- Cs2Ag2TiS4 in P42/mcm, absolute temperature 300 K: r²SCAN+rVV10 phonon frequency at 50% of cumulative κ_lat (grain size 100 nm) 33 1/cm, phonon frequency at 90% of cumulative κ_lat (grain size 100 nm) 83 1/cm
- BaMg2O3 in Immm: RPA@r²SCAN formation energy from the elements -2.9 eV/atom
- NaErS2 (0001) (R-3m) contacted by Cd (0001) (P63/mmc): r²SCAN+rVV10 with HSE06 band edges (remark: this method failed a lab check: a barrier's change between two metals on one substrate; 4f levels left out) Schottky barrier Φn 1.38 eV, Schottky barrier Φp 1.76 eV
- a-In0.84Sn0.06Ga0.05Zn0.05O1.505: r²SCAN+rVV10 (remark: a learned potential made the glass) mean Born effective charge (BEC) on gallium atoms 2.89 e, mean Born effective charge (BEC) on indium atoms 3.27 e, mean Born effective charge (BEC) on oxygen atoms -2.15 e, mean Born effective charge (BEC) on tin atoms 4.02 e, mean Born effective charge (BEC) on zinc atoms 2.18 e
- Ta3Ni2Si(100) in Fd-3m, a half layer of Si termination above 2 Ni: r²SCAN surface relaxation Δz of the outer Si atoms (relative to the slab center, outward positive) -0.20 Å
- ScHf4In5 in P4/mmm: r²SCAN net spin moment 0.1 μ_B/atom
- BeCdSn2P4(114) in I-4: r²SCAN+rVV10 (remark: may be polar) surface energy σ 1.0 J/m²
- C26H32N2 in P-1: r²SCAN+rVV10 electric field gradient Vzz at N -13.9 ×10²¹ V/m², electric field gradient asymmetry η at the nitrogen nucleus 0.02, absolute value of eQV_zz/h at the nitrogen nucleus 6.88 MHz, highest nuclear quadrupole resonance frequency of nitrogen 5.20 MHz
- ZrV4Mo5 in P4/mmm: r²SCAN ε2 at 3 eV excluding the intraband (Drude) term 22, ε2 at 5 eV excluding the intraband (Drude) term 14
- MgZr2Ge2B2O12 in R-3, temperature: 300: Boltzmann equation in PET-OMAD, on a structure that the potential relaxed and DFT didn't orientationally averaged κph at T = 300 K from the BTE with MLIP force constants 7.38 W m-1 K-1, lattice thermal conductivity along the most conductive direction at 300 K from the Boltzmann transport equation with a machine-learned potential 9.03 W m-1 K-1, lowest principal lattice thermal conductivity (LTC) at 300 K from a phonon BTE calculation with a machine learning potential (MLP) 4.10 W m-1 K-1, max-to-min anisotropy ratio of the phonon thermal conductivity at 300 K from BTE calculations with a machine-learned force field 2.20, mean lattice contribution to the thermal conductivity at 300 K with all elements monoisotopic (Boltzmann equation, machine-learnt potential) 7.55 W m-1 K-1, average phonon linewidth-to-frequency ratio at 300 K from the Boltzmann transport equation with a machine-learned interatomic potential 1.30 %
- C10H14O3S2 in P21: r²SCAN+rVV10 density of states effective mass for electrons 7.7 m_e, Nc at 300 K 5.4e+20 cm⁻³, spacing of the two lowest CBs 0.00 eV, valence-band hole effective mass 3.8 m_e, effective hole mass for density of states calculations 4.0 m_e, valence-band effective DOS at 300 K 2e+20 cm⁻³
- Mn3(BO3)2 in Pnnm, at 300 K: r²SCAN+U phonon frequency at 50% of cumulative κ_lat (grain size 100 nm) 88 1/cm, phonon frequency at 90% of cumulative κ_lat (grain size 100 nm) 230 1/cm
- Sc2PbSnO6 in R3: SG4 softest optical mode frequency at q = 0 (negative if unstable) 79.65 1/cm, relative permittivity εr (electronic contribution, averaged over directions) 5.476, zero-frequency electronic refractive index (directional average) 2.340, double refraction (ne − no) -0.058
- NaIrS2 in R-3m: TASK hole eff. mass (directional harmonic avg.) 0.908 m_e
- NbTe4 in P4/mcc: rSCAN theoretical band-gap energy 0.0 eV; vs experiment: band gap 0 eV (metallic, no gap)
- MnPd12Pt3 in P4/mmm: r²SCAN Drude plasma energy ħΩ_p 4.68 eV, square root of the mean-square Fermi velocity 3.08 ×10⁵ m/s, ρ·λ 9.43 ×10⁻¹⁶ Ω m², smallest intraband plasma frequency 3.86 eV, Drude plasma energy (maximum over directions) 5.04 eV, ρλ product along the best axis 8.03 ×10⁻¹⁶ Ω m²
- ordered Mo0.75W0.25O2 in Pm-3m: HSE Debye temperature from elastic wave velocities 709.8 K
- Rb2Pt3NpS6 in Fmmm: r²SCAN+rVV10 electron effective mass along a 4.6 m_e, electron effective mass along c 18 m_e
- SrPbSb2O4Cl2 in Amm2: optB86b-vdW formation energy from the elements -1.9 eV/atom
- Be8SnTe10 in P2221: HSE theoretical band-gap energy 0.7 eV
- Y2Rh3Si5 in Ibam: r²SCAN orbital-resolved DOS at EF for Y 4d (eV⁻¹ per Y atom) 0.48, orbital-resolved DOS at EF for Rh 4d (eV⁻¹ per Rh atom) 0.39, orbital-resolved DOS at EF for Si 3p (eV⁻¹ per Si atom) 0.26
- CaLa4Au5 in P4/mmm: r²SCAN density of states at the Fermi level 0.73 per eV per atom
- Ba2PdBi5 in I4mm: r²SCAN+rVV10 absolute value of eQV_zz/h at the palladium nucleus 34.4 MHz, highest nuclear quadrupole resonance frequency of palladium 10.3 MHz
- SrHfO3 in R-3c: MACE-MPA-0 (machine-learned potential) formation energy from the elements -3.6 eV/atom; vs experiment: SrHfO3 (Pnma): formation enthalpy -1784 kJ/mol (298 K, Kubaschewski's thermochemical tables)
- BiMg2CrO6 in Cmcm: r²SCAN+U (remark: has imaginary modes) largest imaginary phonon frequency -46 1/cm
- La5YP6 in C2/m: HSE theoretical band-gap energy 0.1 eV
- B2 HfRu in Pm-3m: r²SCAN mean Bader effective charge QB of Hf 1.58 e, mean Bader effective charge QB of Ru -1.58 e
- Nb5CrMn4 in P4/mmm, -4.5% biaxial strain parallel to (001), zero out-of-plane strain: GGA-PBEsol mean nearest-neighbour distance 2.549 Å, minimum first-shell coordination distance d_min of Cr 2.558 Å, largest Cr–ligand distance in the first coordination shell 2.558 Å
- V6Fe12Ga5Ge in Pmmm: PBEsol+DMFT at 600 K with a fixed double counting, paramagnetic PM-state E_gap (DMFT) 0.0 eV, DMFT mass enhancement 1/Z 1.62, DMFT electronic specific heat coefficient per formula unit 66.1 mJ/(mol K²), largest DMFT instantaneous on-site magnetic moment (z component) 1.77 Bohr magnetons, maximum single-axis long-lived local moment of the paramagnetic phase from DMFT 0.36 Bohr magnetons
- CoIn2 in I4/mcm: PBEsol+SOC mean density of states in a window of roughly ±0.2 eV centred on EF 0.737 states/eV per atom
- Pb2MnTeO6 in Fm-3m: HSE largest sphere-integrated Mn moment magnitude 4.18 Bohr magnetons
- defect chalcopyrite CoGa2S4, absolute temperature 300 K: r²SCAN third-order anharmonic force in classically sampled thermal configurations as a percent of the harmonic force 17, 100 × τ_4ph⁻¹/τ_total⁻¹ for heat-carrying modes 6, 100 × κC/(κP + κC) 0.00